Computed values

According to PBEsol+DMFT, Ga2Co2Se5 in P-3m1 (under 1.5 GPa pressure) has an electronic heat capacity coefficient γ of 43.569 mJ/(mol K²). At the PBEsol+DMFT level, Pb2AgPdCa in I-4m2 shows an electronic heat capacity coefficient γ of 5.430 mJ/(mol K²). According to PBEsol+DMFT, NbCuZn2 in Cmmm has an electronic heat capacity coefficient γ of 3.628 mJ/(mol K²). According to PBEsol+DMFT, Co3Ir in Imm2 ((001) in-plane biaxial strain of -1.6%) has an electronic heat capacity coefficient γ of 43.20 mJ/(mol K²). At the PBEsol+DMFT level, ZrNiZnAl in P-3m1 shows an electronic heat capacity coefficient γ of 6.484 mJ/(mol K²). According to DFT-r2SCAN, TiLa2O5 in Pnma has a vibrational entropy (50 K) of 13.6 J/(mol K), a vibrational entropy (100 K) of 47.2 J/(mol K), a vibrational entropy (200 K) of 118.4 J/(mol K), a vibrational entropy (298 K) of 176.8 J/(mol K), a vibrational entropy (600 K) of 300.0 J/(mol K) and a vibrational entropy (1000 K) of 397.6 J/(mol K). According to DFT-r2SCAN, beta-V2Cu3O8 has an isochoric heat capacity (50 K) of 38 J/(mol K), an isochoric heat capacity (100 K) of 104 J/(mol K), an isochoric heat capacity (200 K) of 194 J/(mol K), an isochoric heat capacity (298 K) of 242 J/(mol K), an isochoric heat capacity (600 K) of 296 J/(mol K) and an isochoric heat capacity (1000 K) of 313 J/(mol K). According to r2SCAN, harmonic, at constant volume, Ge in P43212 has a harmonic heat capacity at 298 K by r2SCAN of 23.3 J/(mol K). Measurements on Ge (Fd-3m) find a heat capacity of 23.3 J/(mol K) (298.15 K, evaluated compilation).